Task: estimate the PBE0 result for Li3As [Fm-3m] (on the lattice of Li3Sb).
Answer: calculated energy gap 2.23 eV

Q: What does DFT (PBEsol) give for B<sub>2</sub>AsSb [No. 115] (-2.25% biaxial strain in the (001) plane)?
A: The lowest Γ-point phonon frequency excluding acoustic modes (imaginary reported as negative) is 151.9 cm^-1, the mean κ<sub>lat</sub> (T = 300 K) is 317.5 W/m-K, the lattice thermal conductivity perpendicular to the c axis at 300 K is 365.4 W/m-K, the lattice thermal conductivity κ<sub>L</sub> along c at 300 K is 221.6 W/m-K and the average lattice thermal conductivity of the isotopically pure crystal at 300 K is 403.4 W/m-K.

Q: What does r²SCAN+rVV10 give for Ca3VN3 [Cmcm]?
A: The formation enthalpy is -1.31 eV per atom.

Q: What does DFT (PBEsol) give for sphalerite (zinc sulfide) (at 9 GPa)?
A: The B<sub>0</sub> is 118 GPa.
Measurements on ZnS (sphalerite, F-43m) at ambient pressure find a bulk modulus of 77.1 GPa (298 K, adiabatic, from single-crystal constants).

Task: estimate the DFT (PBE) result for monoclinic LiYO2 [P21/c].
Answer: theoretical density 4.02 g/cm³, decomposition energy ΔE<sub>d</sub> (compound minus competing phases) 8 meV per atom and energy of cohesion 5.94 eV per atom
Measurements on LiYO2 (phase not stated) find a density of 4.12 g/cm³.

Q: What does CHGNet 0.3.0 (machine-learned potential) give for BaSnO<sub>2</sub>S [No. 123]?
A: The volume per atom is 18.6 Å³ per atom.

Q: What does r²SCAN+U give for Ag3Cu3Mn2O10 [P-1]?
A: The theoretical density is 5.78 g/cm³ and the decomposition energy ΔE<sub>d</sub> (compound minus competing phases) is 42 meV per atom.

Q: What does DFT (PBEsol) give for IrCuAl<sub>3</sub> [No. 156]?
A: The ρλ along the c-axis is 27.45 10⁻¹⁶ Ω m².

Task: estimate the r²SCAN+rVV10 result for NbVO<sub>3</sub>F<sub>3</sub> [No. 5].
Answer: calculated minimum direct energy gap 1.12 eV

Task: estimate the r2SCAN meta-GGA result for body-centered cubic rubidium.
Answer: electron-phonon resistivity at 300 K 5.0 uOhm cm
Experimentally, Rb (Im-3m) has a resistivity of 12.84 μΩ cm (bcc, 293 K).

Q: What does DFT (PBEsol) give for wurtzite aluminum nitride [No. 186] (-2.25% uniaxial strain along [11-20])?
A: The mean transverse normal strain is 0.556 %.

Task: estimate the r2SCAN meta-GGA result for Sm<sub>7</sub>Hg<sub>6</sub>Si<sub>2</sub> [No. 65] (remark: 4f moments left out; the magnetic order is undecided).
Answer: maximum local magnetic moment 0.16 μ_B, magnetic polarization J 0.03 T, unsigned degree of spin polarisation at E<sub>F</sub> 23 % and energy gain of the FM state over the most stable alternative spin configuration 0.0 meV per magnetic atom

Q: What does r2SCAN meta-GGA give for ThVS3 [Pnma]?
A: The maximum local magnetic moment is 2.19 μ_B, the magnetic polarization J is 0.00 T and the energy gain of the FM state over the most stable alternative spin configuration is -24 meV per magnetic atom.

Task: estimate the r2SCAN meta-GGA result for α-LiGaO2 [R-3m] (-0.5% uniaxial strain along [0001]).
Answer: calculated energy gap 4.76 eV
Experimentally, unstrained LiGaO2 (Pna21) has a band gap of 5.6 eV (powder, optical band gap).

Q: What does r2SCAN meta-GGA give for a sheet of PtS2 [P-3m1] (3 layers) (remark: doubtful: it includes the strain energy of another functional's geometry)?
A: The energy of cleavage is -0.12 J m⁻².

Task: estimate the r2SCAN meta-GGA result for FeB-type LaSi [Pnma].
Answer: theoretical density 5.35 g/cm³ and energy of cohesion 5.10 eV per atom
Experiment gives it a density of 5.386 g/cm³ (orthorhombic, X-ray density).

Task: estimate the DFT (PBEsol) result for LuAu<sub>2</sub> [No. 139].
Answer: density of states N(E) averaged over approximately E<sub>F</sub> ± 0.2 eV 0.319 states/eV per atom, mean Fermi velocity ⟨v<sub>F</sub>⟩ 7.082 10⁵ m/s, G<sub>VRH</sub> 49.68 GPa, Young's modulus E in the Hill approximation 131.8 GPa, elastic constant C<sub>11</sub> 155.4 GPa and elastic constant C<sub>12</sub> 113.8 GPa

Q: What does DFT (PBE) give for MgMoN<sub>2</sub> [No. 194]?
A: The theoretical density is 6.28 g/cm³, the decomposition energy ΔE<sub>d</sub> (compound minus competing phases) is -203 meV per atom and the energy of cohesion is 5.47 eV per atom.

Q: What does r²SCAN+rVV10 give for AuClF [No. 2]?
A: The calculated minimum direct energy gap is 0.84 eV.

Task: estimate the rev-vdW-DF2 result for a freestanding sheet of ordered Sn<sub>0.5</sub>Ge<sub>0.5</sub>S<sub>0.75</sub>Te<sub>0.25</sub> [No. 6] (1 layer).
Answer: avg. NN distance r<sub>NN</sub> 2.563 Å, distance between the outermost atomic planes 8.024 Å, cell parameter a 3.943 Å and lattice parameter b 4.695 Å

Q: What does r2SCAN meta-GGA give for NaCuMnTe2 [P3m1]?
A: The net magnetic moment μ is 0.00 μ_B/atom.

Q: What does r2SCAN meta-GGA give for ordered Na<sub>0.5</sub>Li<sub>0.5</sub>MnF<sub>3</sub> [No. 7]?
A: The theoretical density is 3.51 g/cm³ and the energy of cohesion is 4.39 eV per atom.

Task: estimate the r2SCAN meta-GGA result for tetragonal Rh2PrAs2 [P4/nmm, #129].
Answer: formation enthalpy -1.03 eV per atom

Task: estimate the r2SCAN meta-GGA result for KMgPd<sub>2</sub>H<sub>6</sub> [No. 225].
Answer: theoretical density 4.79 g/cm³, energy of cohesion 2.66 eV per atom and density of states at the Fermi level 0.113 per eV per atom

Task: estimate the r2SCAN meta-GGA result for α-lithium orthoborate.
Answer: theoretical density 2.15 g/cm³, decomposition energy ΔE<sub>d</sub> (compound minus competing phases) 61 meV per atom and energy of cohesion 5.14 eV per atom

Q: What does HSE06 hybrid DFT give for Cs4PbSn3 [Cc]?
A: The calculated energy gap is 1.38 eV.

Q: What does r2SCAN meta-GGA give for Cs<sub>5</sub>Hg<sub>6</sub>Sn<sub>5</sub>F<sub>29</sub> [No. 10]?
A: The net magnetic moment μ is 0.00 μ_B/atom.

Task: estimate the DFT (PBEsol) result for ordered Cs<sub>0.75</sub>Na<sub>0.25</sub>F [No. 221].
Answer: orientationally averaged electronic relative permittivity ε<sub>r</sub>,∞ 2.308, long-wavelength refractive index n<sub>∞</sub> averaged over polarisation directions 1.519 and birefringence n<sub>∥</sub> − n<sub>⊥</sub> relative to the optic axis 0.000

Q: What does DFT-LDA give for a freestanding sheet of gallium(II) sulfide [No. 166] (3 layers) (remark: doubtful: it includes the strain energy of another functional's geometry)?
A: The energy of cleavage is 0.16 J m⁻².

Q: What does RPBE give for tungsten [No. 229]?
A: The density of states N(E) averaged over approximately E<sub>F</sub> ± 0.2 eV is 0.441 states/eV per atom and the mean Fermi velocity ⟨v<sub>F</sub>⟩ is 8.168 10⁵ m/s.

Q: What does r²SCAN+U give for 4H-strontium manganite [No. 194]?
A: The theoretical density is 5.42 g/cm³ and the decomposition energy ΔE<sub>d</sub> (compound minus competing phases) is -41 meV per atom.

Q: What does WC give for marcasite-type FeSe2 [Pnnm] (-2.4% biaxial strain in the (100) plane)?
A: The strain energy is 18.33 meV per atom and the ⟨σ<sub>∥</sub>⟩ (tension positive) is -7.831 GPa.